According to r²SCAN, monoclinic SrAu(SeO$_3$)$_2$ in No. 15 has a formation energy from the elements of -1.24 eV/atom.
According to r²SCAN+rVV10, Li2RuBr6 in P-31m has an energy offset ΔE to the next same-spin valence band of 0.45 eV.
At the r²SCAN level, hexagonal La$_6$RhAl$_2$ in No. 189 shows a bulk modulus of 36 GPa.
At the r²SCAN level, Sc2Nb3Si4 in Pnma (remark: metallic, and in good metals electrons carry most of the heat) shows a K/G of 1.49, a longitudinal acoustic velocity of 7.45 km s⁻¹, a transverse wave speed c$_T$ of 4.43 km s⁻¹, a Debye velocity of 4.91 km s⁻¹, a Debye characteristic temperature of 570 K and a lower limit of lattice thermal conductivity of 1.4 W/(m K).
At the DD-RSH-CAM level, a vacant O site in rhombohedral Li$_8$TaNb$_7$O$_{24}$ in No. 146 (Wyck. 9b, frac. coords. 0.02 0.67 0.22) (remark: further charges may be stable) shows a charge-state transition level (+/2+) referenced to the VBM of 4.63 eV, a charge-state transition level (+/2+) under the CBM of 1.57 eV, a charge-state transition level (0/+) referenced to the VBM of 5.37 eV and a charge-state transition level (0/+) under the CBM of 0.84 eV.
At the r²SCAN+rVV10 level, P-62m TaN(10-10) on P63/mmc AlTi4N3(0001) shows an interfacial work of separation of 5.76 J/m^2, a shortest interatomic distance across the interface of 2.19 Å and a contact potential across the interface of -0.320 eV.
According to r²SCAN+U+rVV10, CsCd2MnBr8 in P-1 has an average electron effective mass of 3.40 m₀.
At the GGA-PBEsol level, trigonal Pb3SSeTe in P3m1 shows a min. optical phonon freq. at Γ (imag. as negative) of 42.65 cm⁻¹, a lattice thermal conductivity perpendicular to the c axis at room temperature of 1.032 W/(m K) and a κ$_L$ along the c axis at room temperature of 1.153 W/(m K).
According to PET-OMat-S (machine-learned potential), rhombohedral perovskite KNbO$_3$ (biaxially strained by +2% in the (10$\bar{1}$0) plane) has a volume per atom of 14.1 Å^3/atom. In the lab, unstrained KNbO3 (P4mm) shows a volume of 12.98 Å³/atom (diffraction).
At the r²SCAN level, cubic YAu$_5$ in No. 216 shows an elastic constant C$_{11}$ of 165 GPa, an elastic constant C$_{12}$ of 116 GPa and an elastic constant C$_{44}$ of 29.7 GPa.
At the r²SCAN level, Pt5GaAl2 in Pbam shows a C$_{abs}$/V of a small sphere in water (400–700 nm) of 14 μm²/μm³ and a C$_{abs}$/V of a small sphere in water (700–1350 nm) of 3.3 μm²/μm³.
At the HSE level, RbAg2CuS2 in I4/mmm shows a theoretical density of 4.780 g/cm^3, an average nearest-neighbour interatomic distance of 2.500 Å, a cell parameter a of 4.729 Å, a cell length c of 13.32 Å and an Ag-site bond length averaged over the 4 nearest neighbours of 2.661 Å.
At the Boltzmann equation in r²SCAN+U level, tetragonal Sr2CuTeO6 in #87 (remark: without scattering by spins) shows a ratio of the largest to the smallest principal lattice thermal conductivity at room temperature in r2SCAN with a Hubbard U correction of 1.27, a lattice thermal conductivity along the least conductive direction at room temperature (r2SCAN+U) of 2.44 W/(m K) and an average lattice thermal conductivity at room temperature from the Boltzmann transport equation with r2SCAN+U of 2.88 W/(m K).
At the r²SCAN+rVV10 level, rhombohedral PaHSeI in No. 160 shows a computed band gap of 0.00 eV.
At the r²SCAN+rVV10 level, orthorhombic InAlP$_2$Se$_8$ in No. 16 shows an electron DOS mass m$_{de}$ of 5.3 m₀, a CB effective density of states at room temperature of 3.1e+20 cm^-3, a splitting between the lowest and second-lowest conduction bands of 0.00 eV, an effective hole mass of 1.4 m₀, a hole DOS mass m$_{dh}$ of 1.3 m₀ and an effective density of states at the valence band edge at room temperature of 3.8e+19 cm^-3.
At the r²SCAN+rVV10 level, LaSnTe in P4/nmm shows an EFG tensor eigenvalue V$_{zz}$ for La of 3.56 ×10²¹ V/m², a η$_Q$(La) of 0.00, a magnitude of e²qQ/h at the La site of 17.7 MHz, a max. NQR freq. (La) of 3.80 MHz, an EFG tensor eigenvalue V$_{zz}$ for Sn of -24.5 ×10²¹ V/m² and a η$_Q$(Sn) of 0.00.
According to r²SCAN, Mg6Ir2B in Pmm2 has a magnetic moment per atom of 0.00 μB per atom.
According to r²SCAN, tetragonal AuSn$_2$ in No. 140 has an intensity reflection coefficient at 450 nm of 79 %, an intensity reflection coefficient at 550 nm of 77 %, an intensity reflection coefficient at 633 nm of 77 % and an intensity reflection coefficient at 650 nm of 77 %.
According to r²SCAN, tetragonal MoFe$_2$Rh in No. 139 (remark: doubtful) has a min. optical phonon freq. at Γ (imag. as negative) of 142.3 cm⁻¹.
According to rev-vdW-DF2, monoclinic Ge$_2$SnSe$_2$Te$_2$ in No. 12 has a theoretical density of 5.903 g/cm^3, an average nearest-neighbour interatomic distance of 2.668 Å, a cell parameter a of 12.26 Å, a lattice constant b of 3.917 Å, a cell length c of 8.789 Å and an angle β between the conventional lattice vectors a and c of 115.4 deg.
According to r²SCAN with HSE06 band edges, Co on Zr's site in wurtsalt ZnZrN2 in P3m1 has a charge-state transition level (2+/3+) under the CBM of 2.99 eV, a charge-state transition level (+/2+) referenced to the VBM of 0.27 eV, a charge-state transition level (+/2+) under the CBM of 2.94 eV, a charge-state transition level (0/+) referenced to the VBM of 0.53 eV and a charge-state transition level (0/+) under the CBM of 2.67 eV.
According to HSE, Li2CrVO4 in P2/m has a computed band gap of 2.50 eV.
At the DFT-LDA level, cubic PuGe$_3$ in No. 221 (remark: not the ground state) shows a volume per atom of 17.8 Å^3/atom.
According to r²SCAN+U+rVV10, monoclinic MnAl$_2$I$_2$Br$_6$ in No. 12 has an energy offset ΔE to the next same-spin valence band of 0.00 eV.
According to r²SCAN, orthorhombic LaLuCo$_2$Si$_2$ in No. 74 (ε_[100] = +2.4%, uniaxial) has a min. optical phonon freq. at Γ (imag. as negative) of 91.42 cm⁻¹.
According to r²SCAN, orthorhombic ScHf$_2$Ni$_4$Si$_4$ in No. 71 has a C$_{abs}$/V of a small sphere in water (400–700 nm) of 13 μm²/μm³ and a C$_{abs}$/V of a small sphere in water (700–1350 nm) of 4.1 μm²/μm³.
At the HSE level, monoclinic Ag$_2$Sn$_3$Se$_6$ in No. 12 shows a bandgap calculated with spin–orbit coupling (SOC) of 0.00 eV.
According to r²SCAN, monoclinic NiV$_2$Se$_4$ in No. 12 has a solar energy absorption of an opaque layer of 59 %, a fraction of daylight transmitted by a 10-nm-thick film of 41 %, a hyperbolic bandwidth of 0.00 eV and an average interband ε₂ between 800 and 2500 nm of 14.
According to r²SCAN, monoclinic Bi$_4$FeS$_7$ in No. 12 has an elastic constant C$_{44}$ of 9.5 GPa, an elastic constant C$_{55}$ of 23.8 GPa, an elastic constant C$_{66}$ of 39.9 GPa, an elastic constant C$_{15}$ of -2.6 GPa, an elastic constant C$_{25}$ of 1.7 GPa and an elastic constant C$_{35}$ of 1.9 GPa.
At the GGA-PBEsol level, orthorhombic Ca$_6$Zn$_5$Sn in No. 71 shows a formation energy from the elements of -0.31 eV/atom.
According to PET-OMAD-S (machine-learned potential), NiPtBi3 in P21/m (at 2 GPa) has a volume per atom of 22.3 Å^3/atom.
According to r²SCAN+U, triclinic Fe$_{15}$O$_{16}$ in No. 1 has a computed direct gap E$_g$^dir of 1.03 eV.